LaB6 (Pm-3m): theory against experiment

Resistivity at 300 K: calculated: DFT-r2SCAN 7.146 μΩ cm; DFT-PBEsol 6.92 μΩ cm | measured: 15 μΩ cm (simple cubic, CsCl-type, 293 K); 8.9 μΩ cm (CaB6-type cubic, 300 K, resistivity)
Bulk modulus: calculated: DFT-r2SCAN 180.1 GPa; DFT-PBE 174.6 GPa; PBE0 184 GPa; optB88-vdW 173.4 GPa; HSE06+D3 191 GPa; rev-vdW-DF2 177 GPa; PBE+D3 181 GPa; DFT (LDA) 188.2 GPa; AM05 180 GPa; DFT-HSE06 183 GPa; SevenNet-l3i5 (machine-learned potential) 176.7 GPa; DFT-PBEsol 180.8 GPa; rVV10 174 GPa; PBEsol, Reuss's bound at 300 K, on the crystal relaxed again in that 173 GPa | measured: 170 GPa (200 K, from elastic constants); 173 GPa (CaB6 type); 164 GPa (CaB6 type); 163.2 GPa (single crystal, 300 K, from measured elastic constants, sound velocity)
Plasma energy: calculated: r2SCAN, from the optical spectrum 5.54 eV; DFT-r2SCAN 5.54 eV; DFT-PBEsol 5.47 eV | measured: 4.2 eV (single crystal, conduction electrons, free-electron part of permittivity zero, Kramers-Kronig of reflectivity)
Heat capacity at 300 K: calculated: PBEsol, quasi-harmonic to first order, at constant pressure 97.3 J/(K mol LaB6); PET-OMat, quasi-harmonic to first order, at constant pressure (on a structure that the potential relaxed and DFT didn't), by a learned potential 98.7 J/(K mol LaB6); r2SCAN, quasi-harmonic to first order, at constant pressure, with the electrons' part, if any 96.6 J/(K mol LaB6); PET-MAD, quasi-harmonic to first order, at constant pressure (on a structure that the potential relaxed and DFT didn't), by a learned potential 109.2 J/(K mol LaB6); DFT-PBEsol 96.6 J/(K mol LaB6); r2SCAN, quasi-harmonic to first order, at constant pressure 96.6 J/(K mol LaB6) | measured: 96.9 J/(mol K) (heat capacity, 298.15 K)